Computed values

Formula, Symmetry, Case, Functional, Remark, Result, measured
CsTiS2, R3m, -, RPA@PBEsol, doubtful: it includes the strain energy of another functional's geometry, E_f -1.51 eV/atom, -
MnCoTiSi2, I-4m2, -, PBEsol, -, softest optical mode frequency at q = 0 (negative if unstable) 151.7 1/cm, -
MnNiRuGe, F-43m, -, r2SCAN, -, rigidity modulus 78.7 GPa; Young's modulus E 209 GPa; Poisson ratio (ν) 0.33; D_calc 9.25 g/cm^3; incompressibility K 204 GPa; universal anisotropy index A^U 0.74, -
SrCd3Ti4O12, Im-3, -, r²SCAN shifted to the HSE06 gap, -, direct absorption edge (α = 10 μm⁻¹) 3.81 eV; coefficient of direct absorption for 589 nm light 0.00 per μm; limiting efficiency of a 0.5-micrometre-thick solar cell based on the direct absorption spectrum 0.6 %, -
Ba2ZrMoO6, P4/mmm, -, r²SCAN+U, -, volume per atom 14.2 Å3/atom, -
ZnSiP, C2/m, negative charge carriers (e⁻), HSE06 + spin-orbit coupling, -, S at carrier concentration 1e+18 cm⁻³ and T = 900 K -96 μV/K; S at carrier concentration 1e+19 cm⁻³ and T = 900 K -269 μV/K; S at carrier concentration 1e+20 cm⁻³ and T = 900 K -195 μV/K; S at carrier concentration 1e+21 cm⁻³ and T = 900 K -107 μV/K, -
YZr3, P63/mmc, -, r2SCAN, -, average volume of yttrium atoms by Bader partitioning 18.5 Å³; average volume of zirconium atoms by Bader partitioning 27.6 Å³, -
CsKZrCl6, P-31c, -, HSE06, -, calculated energy band gap 5.17 eV, -
barium tritelluride, P-421m, -, HSE06, -, calculated direct gap E_g^dir 1.60 eV, -
amorphous In56Ge23Si21 oxide, -, -, r²SCAN with HSE06's shift, a learned potential made the glass, real part of the refractive index at 633 nm 1.885, -
EuMnOsP2, I-4m2, -, r2SCAN, -, principal EFG component V_zz at the Eu site -5.08 ×10²¹ V/m²; asymmetry parameter of the electric field gradient at Eu 0.31; absolute value of the nuclear quadrupole coupling constant of europium 111 MHz; Eu NQR frequency ν_NQR (highest line) 32.7 MHz; principal EFG component V_zz at the Mn site 3.19 ×10²¹ V/m²; asymmetry parameter of the electric field gradient at Mn 0.19, -
fergusonite ytterbium orthoniobate, -, temperature: 300 K, r2SCAN, -, lattice thermal conductivity along the a axis 5.8 W/(m·K); lattice thermal conductivity along the b axis 4.5 W/(m·K); c-axis lattice thermal conductivity 5.7 W/(m·K), -
AgCd2GaTe4, I-42m, -, r²SCAN+rVV10, -, rigidity modulus 15 GPa; Young's modulus E 41 GPa, -
AgAsS2O8, R-3, -, r²SCAN shifted to the HSE06 gap, -, long-wavelength refractive index 1.92; electronic contribution to the dielectric constant 3.67; index of refraction n for 589 nm light 1.96; birefringence in the long-wavelength limit 0.027; optical birefringence at 589 nm 0.029; Abbe number 31, -
HfZr4C4, C2/m, spin-orbit: if heavy, "the Boltzmann equation for a metal (r²SCAN, scaled by Ziman's formula, with PBEsol's spin-orbit correction)", -, "electrical resistivity due to phonon scattering at 77 K in the Ziman approximation, using r2SCAN with any correction for spin-orbit interaction 1.61 micro-ohm cm", -
"Fm-3m Ag(111) on Cmc21 Rb2S3(010), fit 4", -, -, r²SCAN+rVV10, this method failed a lab check: work of separation, work of separation 0.616 J/m2, -
Hf2TaMn3, P63/mmc, -, r2SCAN, -, magnetic moment per atom 0.00 μ_B/atom, -
Pu2SbTe, P4/mmm, -, r²SCAN+rVV10, -, closest Pu–Sb contact distance 3.15 Å; closest Pu–Te contact distance 3.15 Å, -
tetragonal germanium oxide, -, "(110) biaxial strain, ε = -0.75%", r2SCAN, -, volume per atom 9.2 Å3/atom, unstrained GeO2 (P42/mnm): volume 9.22 Å³/atom (diffraction)
ordered SiSe0.5S1.5, Cm, -, r2SCAN, -, temperature coefficient of the valence band edge at 300 K (fixed lattice) 0.20 meV/K; ZPR_v at fixed lattice constants 75 meV; fixed-lattice ΔE_VBM(300 K) 113 meV, -
La3RhAg2In3, P-62m, -, r2SCAN, -, real part ε_1 of the complex permittivity for 633 nm light -1.4; ε″(633 nm) 19, -
calcia, P63/mmc, -, r2SCAN, -, volume per atom 16.4 Å3/atom, "CaO (Fm-3m): volume 13.97 Å³/atom (293 K, diffraction)"
rock-salt LiH(100) deposited on rock-salt LiF(100), -, -, r²SCAN+rVV10 with HSE06 band edges, -, E_v(film) - E_v(substrate) 4.89 eV; E_c(film) - E_c(substrate) -3.00 eV, -
In2Sn5Bi2, C2/m, -, r²SCAN+rVV10, -, width of the hyperbolic frequency range 0.00 eV; average interband dielectric loss factor ε″ over the 800–2500 nm band 92, -